r²SCAN with HSE06 band edges gives LaSn3 on Ga2AsSb(110) (remark: this method failed its lab check) an n-type SBH of 0.30 eV and a p-type SBH of 0.12 eV.
r2SCAN meta-GGA predicts that tetragonal Mn₄FeRh₅ (P4/mmm) has an interband contribution to ε2 at 0.5 eV of 56, an interband contribution to ε2 at 0.75 eV of 22, an interband contribution to ε2 at 1 eV of 16, an interband contribution to ε2 at 1.25 eV of 23, an interband contribution to ε2 at 1.5 eV of 29 and an interband contribution to ε2 at 2 eV of 22.
r2SCAN meta-GGA predicts that KY2Ti2O5S2 (P4/mmm) has an Y 4d projected DOS at the Fermi level (states/eV per Y atom) of 0.023, a Ti 3d projected DOS at the Fermi level (states/eV per Ti atom) of 1.12, an O 2p projected DOS at the Fermi level (states/eV per O atom) of 0.024 and a S 3p projected DOS at the Fermi level (states/eV per S atom) of 0.001.
r2SCAN meta-GGA predicts that cubic Ca₃Al₂Si₃S₁₂ (Ia-3d) has a bulk elastic modulus of 73 GPa.
EV93 gives orthorhombic Sr₂MgP₂ (Cmc2₁) a conduction-band effective mass of 0.41 m0.
r2SCAN meta-GGA predicts that tetragonal HfSiS (P4/nmm) has a u_rms,∥c(Hf, 298 K) of 0.057 Å, a √⟨u_⊥c²⟩ of Hf at 298 K of 0.056 Å, a u_rms,∥c(Si, 298 K) of 0.065 Å, a √⟨u_⊥c²⟩ of Si at 298 K of 0.063 Å, a u_rms,∥c(S, 298 K) of 0.067 Å and a √⟨u_⊥c²⟩ of S at 298 K of 0.063 Å.
r²SCAN+U gives trigonal CeVSbO₆ (P-31c) a m* of holes parallel to the (001) plane of 4.3 m0 and a c-axis hole mass mh,c of 3.4 m0.
r2SCAN meta-GGA predicts that the Zr 3d core level of Zr3Zn3N (Fd-3m) (reference: zirconium, in space group 194) has an EB referred to the Fermi level of 178.85 eV, a core-level shift of 0.05 eV, a ΔBE (initial-state contribution) of 0.02 eV and a screening correction to the initial-state core-level shift of 0.03 eV.
r²SCAN+rVV10 gives amorphous indium gallium zinc silicon oxide (In₀.₅₅Ga₀.₁₇Zn₀.₁₇Si₀.₁₁O₁.₄₇) (remark: a learned potential made the glass) a harmonic vibrational heat capacity per unit mass at 100 K of 0.187 kJ/(kg K), a harmonic vibrational heat capacity per unit mass at 150 K of 0.269 kJ/(kg K), a harmonic vibrational heat capacity per unit mass at 200 K of 0.333 kJ/(kg K), a harmonic vibrational heat capacity per unit mass at 250 K of 0.380 kJ/(kg K), a harmonic vibrational heat capacity per unit mass at 300 K of 0.415 kJ/(kg K) and a harmonic vibrational heat capacity per unit mass at 400 K of 0.461 kJ/(kg K).
r2SCAN meta-GGA predicts that CsCl-type TmCd (Pm-3m) has a median phonon energy weighted by contribution to the resistivity at 77 K of 9.4 meV.
r2SCAN meta-GGA predicts that monoclinic Rh₂PdB₂ (Cc) has an absorption cross section per unit volume of a small sphere in water from 400 to 700 nm of 15 μm²/μm³ and an absorption cross section per unit volume of a small sphere in water from 700 to 1350 nm of 6.1 μm²/μm³.
r²SCAN+U gives monoclinic NaNi₂(SeO₄)₂(OH)·H₂O (Cm) a number of electrons in occupied 2p states per O atom of 5.0 and a centre of gravity of the occupied O 2p states with respect to the top of the valence band of -3.11 eV.
r2SCAN meta-GGA predicts that the (100) monoclinic Ti₂V₂C₃ surface (C2/m) (terminated by C over Ti and, on the other side, terminated by Ti over V) has a mean specific surface energy of 3.56 J/m² and a mean direction-averaged surface stress (tensile positive) of -1.0 N/m.
DFT (PBEsol) gives orthorhombic CaCdSi (Cmcm) a near-Fermi-level density of states (DOS, window half-width ≈ 0.4 eV) of 0.228 states/eV per atom and a highest phonon frequency at q = 0 for the cell used in the calculation of 303.9 1/cm.
r2SCAN meta-GGA predicts that β-Mg₃As₂ has a number of electrons in occupied 4s states per As atom of 1.8, a centre of gravity of the occupied As 4s states with respect to the top of the valence band of -10.58 eV, a number of electrons in occupied 4p states per As atom of 5.0 and a centre of gravity of the occupied As 4p states with respect to the top of the valence band of -2.43 eV.
r2SCAN meta-GGA gives NaGaSeTe (I212121) a polycrystalline transverse sound velocity of 1.494 km/s and a Debye temperature from elastic constants of 161.3 K.
SevenNet-0 (machine-learned potential) predicts that orthorhombic La₂Ni₃PtSi₂Ge₂ (I2₁2₁2₁) has a G_VRH of 31.56 GPa, a Hill-averaged Young's modulus of 86.97 GPa, a highest phonon frequency at q = 0 for the cell used in the calculation of 307.4 1/cm, a mixing energy relative to La₂Ni₃PtGe₄ and La₂Ni₃PtSi₄ in the P-4m2 structure of -0.321 meV/atom, a νH of 0.378 and an aggregate compressional wave velocity VP of 4.442 km/s.
r2SCAN meta-GGA gives cubic VMnFe₂ (F-43m) a logarithmic volume derivative of the magnetic moment of 1.14 and an inverse volume compressibility of 141 GPa.
r2SCAN meta-GGA gives the (10-10) hexagonal SrNi₂Ge surface (P6₃/mmc) (terminated by half a plane of Ge over SrNi₂) a surface energy per unit area of 1.39 J/m².
r²SCAN+U predicts that CdFeSnO4 (Imma) has a density of states at the Fermi level of 0.042 per eV per atom.
r²SCAN+rVV10 gives monoclinic C₁₁H₁₁BrN₂O₂ (P2₁) a conduction-band effective mass of 6.30 m0.
r2SCAN meta-GGA predicts that cubic Ca₃Cu₄Zn₄ (I-43m) has an ωp of 3.56 eV, a Fermi velocity vF (rms) of 5.15 ×10⁵ m/s and a figure of merit ρ0λ of 22.5 ×10⁻¹⁶ Ω m².
r²SCAN+rVV10 predicts that amorphous zirconium aluminum hafnium niobium oxide (Zr₀.₅Al₀.₂₈Hf₀.₁₆Nb₀.₀₆O₁.₈₉) (remark: a learned potential made the glass) has a harmonic vibrational heat capacity per unit mass at 500 K of 0.540 kJ/(kg K) and a harmonic vibrational heat capacity per unit mass at 600 K of 0.561 kJ/(kg K).
r2SCAN meta-GGA gives hexagonal Sc₃Ru₃SiAs₂ (P-62m) a stiffness coefficient c11 of 307 GPa, a stiffness coefficient c12 of 111 GPa, a stiffness coefficient c13 of 99.6 GPa, a stiffness coefficient c33 of 280 GPa and a stiffness coefficient c44 of 94.3 GPa.
r²SCAN+U gives monoclinic Mn₂Sn₃O₈ (C2/m) an E_hull of 57 meV/atom, a density of 5.83 g/cm3 and a ΔHf (incl. SOC) of -1.916 eV/atom.
r²SCAN+U predicts that PbFe(SeO4)2 (C2/m) has a number of electrons in occupied 6s states per Pb atom of 1.9, a centre of gravity of the occupied Pb 6s states with respect to the top of the valence band of -6.63 eV, a number of electrons in occupied 6p states per Pb atom of 0.8, a centre of gravity of the occupied Pb 6p states with respect to the top of the valence band of -5.11 eV, a number of electrons in occupied 3d states per Fe atom of 6.1 and a centre of gravity of the occupied Fe 3d states with respect to the top of the valence band of -3.24 eV.
DFT-LDA predicts that 1T-TiTe₂ (P-3m1) (+1.5% shear, axes [1-100] and [11-20]) has a lowest zone-center optical phonon frequency (negative if imaginary) of 103.1 1/cm.
PET-OMat-S (machine-learned potential) predicts that InGaAlSbP4 (Pm) (remark: doubtful: the cell and its end members may not have kept one structure) has a mixing energy relative to InGaAl₂P₄ and InGaSb₂P₄ in the Amm2 structure of 61.35 meV/atom.
DFT-LDA predicts that L12 TiCo₃ (Pm-3m) has a volume per atom of 10.9 Å3/atom. As measured, it has a volume of 11.80 Å³/atom (diffraction).
r2SCAN meta-GGA gives BiCu7O12 (Im-3) a conduction-band effective mass of 1.70 m0.
r2SCAN meta-GGA predicts that cubic Cs₂LiCo(CN)₆ (Fm-3m) (remark: has imaginary modes; without LO-TO splitting) has a highest optical phonon frequency at Γ of 2223 1/cm.
r²SCAN+rVV10 predicts that KBa2USe5 (Immm) has an effective hole mass parallel to b of 0.42 m0, a mh* along a of 6.6 m0 and a c-axis hole mass mh,c of 6.8 m0.